When La4Pd2Zn2BC [I4/mmm] is calculated with MACE-MPA-0 (machine-learned potential), the lowest Γ-point phonon frequency excluding acoustic modes (imaginary reported as negative) is -30.13 cm⁻¹.
We ran r2SCAN+rVV10 on CsCl-type CoFe and found that its bulk modulus B is 208 GPa. Experiment gives CoFe (Pm-3m) a bulk modulus of 188 GPa (300 K).
We ran r2SCAN+rVV10 on VKPS5 [C2/m] and found that its DOS effective mass md* of the conduction band is 6.3 m₀, its effective conduction band density of states (300 K) is 4e+20 per cm³, its E(next same-spin CB) − E(lowest CB) is 0.22 eV, its energy distance to the bottom of the conduction band of opposite spin is 0.67 eV, its hole effective mass mh* is 2.5 m₀ and its mdh* is 2.1 m₀.
When Pd2Ni2TiHf2As4 [Pm] is calculated with r2SCAN, the hafnium 5d density of states at the Fermi energy per eV per hafnium atom is 0.11, the titanium 3d density of states at the Fermi energy per eV per titanium atom is 0.22, the nickel 3d density of states at the Fermi energy per eV per nickel atom is 0.11, the palladium 4d density of states at the Fermi energy per eV per palladium atom is 0.048, the arsenic 4s density of states at the Fermi energy per eV per arsenic atom is 0.003 and the arsenic 4p density of states at the Fermi energy per eV per arsenic atom is 0.052.
We ran r2SCAN on TaZrScO6 [P42nm] and found that its largest squared electromechanical coupling factor for thickness-shear vibration is 0.0 %, its thin-film piezo coefficient e31f (max.) is 0.15 C/m2 and its maximum piezoelectric energy-harvesting figure of merit (FOM) is 0.07 GPa.
We ran r2SCAN on the 119Sn Mössbauer parameters of Sn2NiLa5 [Pbam] and found that its δIS (Sn, rel. to CaSnO3 or SnO2) is 1.87 mm/s, its quadrupolar splitting for Sn is 0.51 mm/s, its EFG tensor eigenvalue Vzz for Sn is -5.39 ×10²¹ V/m² and its tin electric field gradient (EFG) asymmetry parameter is 0.94.
When the lutetium–nickel anti-site defect pair in Ni2Lu Laves phase [Fd-3m] (charge: 0) is calculated with r2SCAN, the ΔE for site exchange of a nearby atom pair is 2.57 eV.
We ran r2SCAN on PbOHI [Pnma] and found that its b-axis hole effective mass is 0.60 m₀, its effective mass of holes in the a direction is 2.5 m₀ and its hole eff. mass (c direction) is 5.5 m₀.